PBEsol0 gives Au2NaLa3O6 [C2/m, No. 12] a computed smallest direct gap of 4.771 eV.
Experimentally, unstrained ZnGeN2 (Pna21) has a volume of 11.40 Å³/atom (diffraction). MACE-MPA-0 (machine-learned potential) gives ZnGeN2 [R-3m, No. 166] ((0001)-plane biaxial strain: +1%) a volume of 10.3 Å³ per atom.
PET-OMAD-S+D3(BJ) (machine-learned potential) gives B3 ZnO ((001)-plane biaxial strain: -2%) an energy relative to the unstrained cell of 2.752 meV/atom and a mean in-plane stress, positive in tension of -1.948 GPa.
DFT (r2SCAN) predicts that Pt2CdZn3 [Cmmm] has a formation energy of -0.46 eV per atom.